Calculated properties

1. cubic ScPd₃ (110) on top of orthorhombic Na₂S₅ (110): r2SCAN+rVV10 minimum distance across the interface d_min 2.25 angstrom, interfacial dipole energy 0.417 eV
2. Y₂MgGeC [P4/mmm, #123]: r2SCAN meta-GGA electric field gradient Vzz at Ge -3.39 ×10²¹ V/m², EFG asymmetry (Ge) 0.00, size of the Ge NMR quadrupolar coupling CQ 16.1 MHz, highest Ge NQR frequency 2.68 MHz, electric field gradient Vzz at C 1.61 ×10²¹ V/m², EFG asymmetry (C) 0.00
3. MgPd₂PtO₆ (magnesium palladium platinum oxide) [Cmmm, #65], (021) facet, top layer 2 O, then O: r2SCAN meta-GGA specific surface energy 1.2 J/m²
4. intermetallic Y₃Zn₂Ga [P3̄m1, #164]: r2SCAN meta-GGA C11 133 GPa, C12 40.7 GPa, C13 30.4 GPa, C33 138 GPa, C44 35.6 GPa, C14 12.9 GPa
5. SmTiO3Cl [C2/m]: r2SCAN meta-GGA C11 184 GPa, C12 75.6 GPa, C13 69.2 GPa, C22 179 GPa, C23 54.8 GPa, C33 124 GPa
6. SrMgP3O2N5 [P21/c], Li on Mg's site: r2SCAN with HSE06 band edges (remark: further charges may be stable) PL band width W(300 K) for electron capture by the 0 state 0.68 eV
7. intermetallic NiCu₁₄Sn [Amm2, #38]: r2SCAN meta-GGA Ni 3d electron count per atom (filled states) 9.0, occupied Ni 3d band center relative to the Fermi level -1.69 eV, Cu 3d electron count per atom (filled states) 9.8, occupied Cu 3d band center relative to the Fermi level -3.06 eV, Sn 5s electron count per atom (filled states) 1.5, occupied Sn 5s band center relative to the Fermi level -8.71 eV
8. P₄S₅ [P2₁, #4], Hᵢ center: the study of a defect in DD-RSH-CAM (with r2SCAN+rVV10's lattice and size correction) DD-RSH-CAM acceptor transition level of the defect relative to the valence band maximum 2.10 eV, deepest defect level from the nearest band edge (DD-RSH-CAM) 1.87 eV, DD-RSH-CAM donor level of Hi below the conduction band minimum 1.87 eV, H⁺ interstitial formation energy for EF at the top of the valence band (DD-RSH-CAM, chemical potential set by H₂ gas) -0.49 eV
9. double perovskite Ba₂MnWO₆: r2SCAN meta-GGA (remark: not the ground state; without LO-TO splitting) maximum zone-center phonon frequency (no LO-TO splitting) 806 cm^-1 [experiment: highest zone-centre phonon 810 cm⁻¹ (powder, Raman)]
10. BaAsO₃ [P1, #1]: r2SCAN meta-GGA (remark: signs depend on the cell's orientation) piezoelectric coefficient e31 -0.17 C/m², piezoelectric coefficient e32 -0.29 C/m², piezoelectric coefficient e33 -0.32 C/m², piezoelectric coefficient e34 -0.12 C/m², piezoelectric coefficient e35 -0.04 C/m², piezoelectric coefficient e36 0.29 C/m²
11. Mn₂Os(CN)₆ [P3̄1m, #162]: r2SCAN meta-GGA E above hull 130 meV atom⁻¹, cohesive energy Ec 5.97 eV/atom, theoretical density 3.56 g/cm^3, E_form (SOC) -0.034 eV/atom
12. K2SmBiSe4 [P2/m]: r2SCAN+rVV10 valence-band separation Ev1 − Ev2 0.20 eV
13. Ti₂CrGe₆ (titanium chromium germanide) [C222, #21]: r2SCAN meta-GGA C11 226 GPa, C12 36.7 GPa, C13 42.7 GPa, C22 221 GPa, C23 46.3 GPa, C33 280 GPa
14. cubic SrF₂ (111)/trigonal Pr₂O₃ (0001) heterojunction, fit 3: r2SCAN+rVV10 with HSE06 band edges (remark: 4f levels left out) VBM of SrF₂ relative to Pr₂O₃ -3.84 eV, CBM of SrF₂ relative to Pr₂O₃ 0.0387 eV
15. InN (indium nitride), Zn_In center: r2SCAN with HSE06 band edges no. of unpaired electrons for defect charge 0 1, no. of unpaired electrons for defect charge -1 0.00
16. MgI₂ (magnesium iodide) [R3̄m, #166], atomically thin sheet, 2-layer stack: rVV10 cleavage energy Ecl 0.3 J/m²
17. VCo₂Si₃ (vanadium cobalt silicide) [R3m, #160], Ni_Co center (next to 7 Si and 1 V), 1 out of 8: WC (remark: doubtful: it includes the strain energy of another functional's geometry) ΔE_sub -0.1 eV
18. W2V2S5Te3 [Pm], -2.25% biaxial strain in the (100) plane: r2SCAN+D3(BJ) a-axis length 5.742 angstrom, cell parameter along the b axis 3.213 angstrom, c 12.98 angstrom, theoretical density 7.027 g/cm^3, average distance from each atom to its closest neighbor 2.436 angstrom, shortest V–neighbor distance in the first coordination shell 2.302 angstrom
19. Ta₂Ir₂InSb (tantalum iridium indium antimonide) [I4̄2d, #122], 300 K: r2SCAN meta-GGA third-order force as a percentage of the second-order force for classical thermal displacements 12, percentage share of four-phonon interactions in the scattering of heat-conducting phonons 4, wave-like tunneling share of κL in percent 3
20. RbTl₃U₂S₆ (rubidium thallium uranium sulfide) [C2/m, #12]: r2SCAN+rVV10 effective mass of holes in the b direction 1.0 m₀, hole effective mass along [001] 49 m₀
21. Li₃TlTiS₄ (lithium thallium titanium sulfide) [P4̄3m, #215], v_Ti center: r2SCAN+rVV10 with HSE06 band edges (remark: further charges may be stable) 0–0 transition energy for electron capture starting from charge state +1 2.06 eV, dFC (electron capture, initial charge state +1) 0.77 eV, mean energy of the phonons coupled to electron capture by a center of charge +1 24 meV, S (Huang–Rhys, lower bound) for e⁻ capture at q = +1 31.6, configuration-coordinate crossing-point barrier for electron capture by the +1 charge state 0.55 eV, emission peak energy for radiative electron capture in charge state +1 1.30 eV
22. intermetallic Hf₂MnRu [Fm3̄m, #225]: r2SCAN meta-GGA interband imaginary permittivity ε″ at 0.5 eV 45, interband imaginary permittivity ε″ at 0.75 eV 34, interband imaginary permittivity ε″ at 1 eV 27, interband imaginary permittivity ε″ at 1.25 eV 24, interband imaginary permittivity ε″ at 1.5 eV 21, interband imaginary permittivity ε″ at 2 eV 18
23. intermetallic Ni₃PdPt₄Pb₄ [Cm, #8]: r2SCAN meta-GGA N(E) within ~0.4 eV of EF 0.729 states/eV per atom
24. Ta₃CoN (tantalum cobalt nitride) [P1̄, #2]: r2SCAN meta-GGA density of states at the Fermi level with spin-orbit coupling 0.66 per eV per atom, cohesive energy per atom with spin-orbit coupling (SOC) 7.07 eV/atom